DFT results

Crystal; Symmetry; Theory; Result; expt.
Sc3Rh2Sn; P4/mmm; r²SCAN; "shear modulus of elasticity 45.4 GPa; modulus of elasticity in tension 119 GPa; Poisson's ratio ν 0.32; theoretical density 6.81 g/cm3; bulk modulus −V(∂P/∂V) 107 GPa; elastic anisotropy index Aᵁ 0.66"; -
Ba2Pt3Zn; Pmm2; r²SCAN; "shear modulus of elasticity 24.9 GPa; modulus of elasticity in tension 66.7 GPa; Poisson's ratio ν 0.34; theoretical density 9.83 g/cm3; bulk modulus −V(∂P/∂V) 64.8 GPa; elastic anisotropy index Aᵁ 0.39"; -
LaAgIn; P-62m, No. 189; r²SCAN; "shear modulus of elasticity 28.1 GPa; modulus of elasticity in tension 73.7 GPa; Poisson's ratio ν 0.31; theoretical density 7.73 g/cm3; bulk modulus −V(∂P/∂V) 64.2 GPa; elastic anisotropy index Aᵁ 0.44"; -
ordered Sc0.25Al0.75N; Pmn21, No. 31; r²SCAN; "shear modulus of elasticity 94 GPa; modulus of elasticity in tension 241 GPa"; -
Ni7GaP2; I4/mmm; r²SCAN; "shear modulus of elasticity 84.4 GPa; modulus of elasticity in tension 223 GPa; Poisson's ratio ν 0.32; theoretical density 7.90 g/cm3; bulk modulus −V(∂P/∂V) 204 GPa; elastic anisotropy index Aᵁ 0.14"; -
CaLaAgSn; F-43m, No. 216; r²SCAN; "shear modulus of elasticity 25.8 GPa; modulus of elasticity in tension 66.2 GPa; Poisson's ratio ν 0.28; theoretical density 5.97 g/cm3; bulk modulus −V(∂P/∂V) 50.8 GPa; elastic anisotropy index Aᵁ 0.08"; -
CrN; P-6m2; r²SCAN; "shear modulus of elasticity 192 GPa; modulus of elasticity in tension 451 GPa; Poisson's ratio ν 0.17; theoretical density 6.46 g/cm3; bulk modulus −V(∂P/∂V) 224 GPa; elastic anisotropy index Aᵁ 0.45"; "CrN (Fm-3m): Young's modulus 400 GPa (298 K), Poisson's ratio 0.22 (film); CrN (Pnma): bulk modulus 243 GPa (zero-pressure modulus from compression); CrN (cubic, Fm-3m): density 6.14 g/cm³ (theoretical)"
RbBa2AgHg2Se2S2F2; C2/m, No. 12; r²SCAN; "shear modulus of elasticity 11 GPa; modulus of elasticity in tension 28 GPa"; -